Pd, +2.4% uniaxial strain along [001] / r²SCAN / mean atomic volume: 15 A^3/atom; vs experiment: unstrained Pd (Fm-3m): volume 14.71 Å³/atom (diffraction)
tr3-CaSi₂ / AM05 / formation energy: -0.4 eV per atom; vs experiment: CaSi2 (C12, R-3m): formation enthalpy -151 kJ/mol (298 K)
NaClF₄ in C2/m, No. 12 / r²SCAN / mean atomic volume: 14 A^3/atom
Rb2TlSn3F9 in Pm / r²SCAN / mean atomic volume: 22 A^3/atom
CuAgZr₄ in C2/m, No. 12, (100) surface, 22.7 Å film / r²SCAN / computed Eg: 0.0 eV
TcLi₂I₆ in C2/m, No. 12, transition: Néel / PBE force theorem / Curie-Weiss temperature ΘCW from force-theorem exchange parameters: -106 K / force-theorem magnon bandwidth: 19 meV / spin-wave velocity c from force-theorem calculations: 14.3 km s⁻¹
ScInN₂ in P-4m2, No. 115 / revPBE / softest optical mode frequency at q = 0 (negative if unstable): 156.5 cm-1
rh-In₂O₃ / r²SCAN / static relative permittivity: 12
Cu₃Ca₃Ge₄ in Cmcm, No. 63 / r²SCAN / formation energy: -0.5 eV per atom
Ta2OsIrSb2 in I-42d / PBE / total magnetic moment per atom: 0.0 Bohr magnetons per atom
Sn₂Pt₃CoSe₁₂ in P2/m, No. 10 / r2SCAN+rVV10 / mean atomic volume: 22 A^3/atom
ZnBa₂TeO₆ in C2/m, No. 12 / r²SCAN (remark: without LO-TO splitting) / highest-frequency Γ mode without LO–TO splitting: 734 cm-1
silver subfluoride (Ag₂F) in P-3m1, No. 164 / r²SCAN / electronic density of states near the Fermi level (within about 0.2 eV): 0.112 states/eV per atom / isotropically averaged Drude plasma energy: 4.782 eV / ab-plane unscreened plasma frequency: 5.631 eV / intraband plasma energy for polarisation parallel to the c axis: 2.277 eV / (ρλ)_avg over directions: 23.48 10⁻¹⁶ Ω m² / basal-plane ρλ: 16.98 10⁻¹⁶ Ω m²
NiSi₃P₄ in I-42m, No. 121, -1% biaxial strain in the (001) plane / PET-MAD-S 1.6+D3(BJ) (machine-learned potential) / mean atomic volume: 17 A^3/atom; vs experiment: unstrained NiSi3P4 (I-42m): volume 17.22 Å³/atom (diffraction)
W₂ZnMgO₈ in P2, No. 3, point defect Ta_W (site 2 of 2), 1 in 4 / PBE / net μ_spin per cell: 1 μ_B / maximum site-projected spin moment: 0.108 μ_B
LiBF₄ in P1, No. 1 / PBE0 / computed minimum direct band gap: 11.09 eV / ρ_calc: 1.85 g cm⁻³; vs experiment: LiBF4 (orthorhombic): density 1.967 g/cm³
rock-salt BaS in Fm-3m / LDA / mean atomic volume: 31 A^3/atom; vs experiment: volume 32.58 Å³/atom (diffraction)
defect chalcopyrite In₂HgSe₄ / a fit to the RPA's screening (on r2SCAN's bands) / inverse screening length: 1.16 Å⁻¹
vacancy-ordered double perovskite HfCs₂Cl₆ / an optimally tuned hybrid with spin-orbit coupling / computed Eg: 7.6 eV; vs experiment: optical gap 5.6 eV (powder, photoluminescence excitation maximum of the intrinsic 375 nm emission)
CoLaNaO₃ in P4/mmm, No. 123 / r2SCAN+U / largest local moment: 1.81 μ_B / net magnetization: 0.15 T / modulus of the electron spin polarization P(EF): 100 %
CuAl in Pmma, No. 51 / PBE / electronic density of states near the Fermi level (within about 0.2 eV): 0.196 states/eV per atom
Sr₃TeO₆ in R-3, No. 148 / r2SCAN, of the electrons alone, at long wavelengths / refractive index: 1.841 / n_max − n_min: 0.014
Cs2FeF6 in I4/mmm / HSE06 / total magnetic moment per atom: 0.4 Bohr magnetons per atom
InP, at 6 GPa / PBEsol / computed Eg: 1.0 eV; vs experiment: InP (zincblende, F-43m) at ambient pressure: band gap 1.34 eV (300 K, direct)